DFT results

hexagonal Bi (bismuth) [P63mc] by r²SCAN+rVV10 => mass density 9.36 g/cm^3, E_hull (compound itself excluded from the hull) 34 meV per atom, cohesive energy per atom 2.49 eV/atom, electronic DOS g(EF) 0.14 per eV per atom [expt.: Bi (R-3m): cohesive energy = 209.6 kJ/mol (sublimation enthalpy at 298 K); Bi (rhombohedral, R-3m): density = 9803 kg/m³]
half-Heusler BiCoZr, +1% uniaxial strain parallel to [110] by PET-MAD-S 1.6 (machine-learned potential) => E(ε) − E(0) 0.922 meV per atom, σ_uniaxial (tensile > 0) 1.467 GPa
tetragonal Ni4PdCo2Mn [P-4m2] by SevenNet-l3i5 (machine-learned potential) (remark: without LO-TO splitting) => ω_max(Γ) 269 cm⁻¹
tetragonal In2MgGeN4 [I-42m] by SevenNet-l3i5 (machine-learned potential) => min. optical phonon freq. at Γ (imag. as negative) 130.0 cm⁻¹
tetragonal MgBiO2F [P4mm] by r²SCAN+rVV10 => ΔHf -2.4 eV/atom
tetragonal Pt9Nb2Sc [P4/mmm] by r2SCAN meta-GGA => ΔHf -0.8 eV/atom
amorphous As27Te73 by r²SCAN+rVV10 (remark: a learned potential made the glass) => ρ 5.46 g/cm^3
orthorhombic Sn8AgNi [C222] by DFT-LDA => D(E) averaged from about 0.2 eV below to about 0.2 eV above EF 0.442 states/eV per atom
tetragonal Pt4ErSr2Si3 [P-4m2] by MACE-MPA-0 (machine-learned potential) => volume 20 Å^3/atom
orthorhombic MnBiSr2Se5 [Cmc21] by r²SCAN+rVV10 => size of the spin moment per manganese atom with spin-orbit interaction included 3.81 μB, total spin magnetization with SOC 4.00 μB per formula unit
tetragonal Au2Mg3 [I4/mmm] by r2SCAN meta-GGA => 5d orbital population per Au atom (occupied states) 9.8, gold 5d band centre (filled states only, Fermi level at zero) -5.13 eV
orthorhombic ZrCuKSe3 (010) surface [Cmcm], half a layer of K termination above 2 Se, from the bulk band edges by r2SCAN meta-GGA => conduction band minimum below the vacuum level 1.5 eV
hexagonal MgTe (11-20) covered by hexagonal Nb4AlC3 (0001) by r²SCAN+rVV10 with HSE06 band edges (remark: this method failed a lab check: a barrier's change between two metals on one substrate) => φBn 0.856 eV, φBp 2.26 eV
orthorhombic ordered Ba0.25Sr0.75S [Cmmm] by r²SCAN+rVV10 => mean on-site force constant Φii of Ba 93 N/m, mean on-site force constant Φii of Sr 79 N/m, mean on-site force constant Φii of S 76 N/m
Pnma YF3(101) on C2/c GdNbO4(010) by r²SCAN+rVV10 => ideal work of separation 0.934 J/m^2, shortest interatomic distance across the interface 2.22 Å, dipole-induced potential shift at the interface -0.0862 eV
monoclinic SnBaS2 [P21/c] by r²SCANh => volume 30 Å^3/atom [expt.: volume = 28.57 Å³/atom (diffraction)]